DFT results

Compound  Space group  Method  Result  experiment
rock-salt ThN  -  r2SCAN+rVV10  theoretical density 11.93 g/cm^3; decomposition energy ΔE_d (compound minus competing phases) -105 meV per atom; atomisation energy per atom 7.37 eV/atom; DOS at E_F 0.50 per eV per atom  density = 11.909 g/cm³ (NaCl-type, 298 K, X-ray density), cohesive energy = 1426 kJ/mol (heats of formation)
trigonal AlScNAs  P3m1  MACE-MPA-0 (machine-learned potential)  mean atomic volume 18.3 Å³/atom  -
Pu  I4/mmm  DFT-PBE  mean atomic volume 23.2 Å³/atom  Pu (P21/m): volume = 20.04 Å³/atom (diffraction)
tetragonal KHCl2  I4/mcm  DFT (r2SCAN)  formation energy -1.44 eV/atom  -